DFT results

Mg2Si in P63/mmc; PBEsol; formation energy 0.11 eV atom⁻¹; vs measured: Mg2Si (Fm-3m): formation enthalpy = -67 kJ/mol
BaZnO2 in R-3m, rhombohedral, at 1 GPa; revPBE0; calculated VBM–CBM gap 4.70 eV
Bi2PdZrO6 in C2, monoclinic, fluorine-on-oxygen substitution, site 4c at 0.18 0.39 0.81, in the growth that favours it most; r2SCAN with HSE06 band edges (remark: further charges may be stable); formation energy ΔEf with the Fermi level at the center of the bandgap 0.32 eV
Rh5PtAl6 in Cmmm, orthorhombic; optB86b-vdW; near-Fermi-level density of states (DOS, window half-width ≈ 0.4 eV) 0.327 states/eV per atom
YNi3 on Si(111); r2SCAN with HSE06 band edges (remark: this method failed its lab check); electron injection barrier 0.48 eV; hole injection barrier 0.64 eV
Sc4C2SbAs in P-6m2, hexagonal; MS-PBEl; near-Fermi-level density of states (DOS, window half-width ≈ 0.2 eV) 0.283 states/eV per atom
K3SbTe3 in P213; HSE06; calculated VBM–CBM gap 2.40 eV
BaMo2(PO4)3 in R-3c, rhombohedral; HSE06; calculated band gap in one spin channel 5.45 eV
BaNb2O3(PO4)2 in R-3m, rhombohedral; r2SCAN; absolute value of the nuclear quadrupole coupling constant of niobium 22.0 MHz; highest zero-field quadrupole resonance frequency of the Nb nuclei 3.67 MHz; Vzz(P) -3.60 ×10²¹ V/m²; asymmetry parameter η of the P EFG tensor 0.00
FeSn2(CN)6 in P-3; r2SCAN+rVV10; n(Fe 3d) per atom summed over filled states 6.8; iron 3d band centre (filled states only, valence band top at zero) -1.74 eV; n(Sn 5s) per atom summed over filled states 1.7; tin 5s band centre (filled states only, valence band top at zero) -3.84 eV; n(Sn 5p) per atom summed over filled states 1.3; tin 5p band centre (filled states only, valence band top at zero) -3.73 eV
C5H6AgNO3 in P2_1/c, monoclinic; r2SCAN+rVV10; hole effective mass mh* at 19° from the (001) normal 12 m_e; hole effective mass along the b axis 18 m_e
LiScS2 in R-3m, rhombohedral, at 300 K; r2SCAN; phononic part of the thermal conductivity 5.4 W m⁻¹ K⁻¹; isotopically pure κph 5.4 W m⁻¹ K⁻¹; lattice thermal conductivity including grain-boundary scattering (100 nm grains) 4.4 W m⁻¹ K⁻¹; lattice heat diffusivity 2.6 mm²/s; constant-volume heat capacity 2.08 MJ/(m³ K); specific-heat-weighted anharmonic phonon linewidth in percent of frequency 5.4
Sr2Sn4SbAs3 in Cm; mBEEF; average volume per atom 29.1 A^3/atom
Pd4SnSi3 in Pm; r2SCAN; single-crystal elastic constant C46 0.6 GPa
Hg3SSeTe in Imm2, neutral Se-on-Te antisite, 30-atom cell, from the pure elements; PBEsol; E_f -0.18 eV
NbMo, (110) film, about 9 Å thick, with Ti for the outermost Nb; PBEsol (remark: doubtful); near-Fermi-level density of states (DOS, window half-width ≈ 0.2 eV) 1.207 states/eV per atom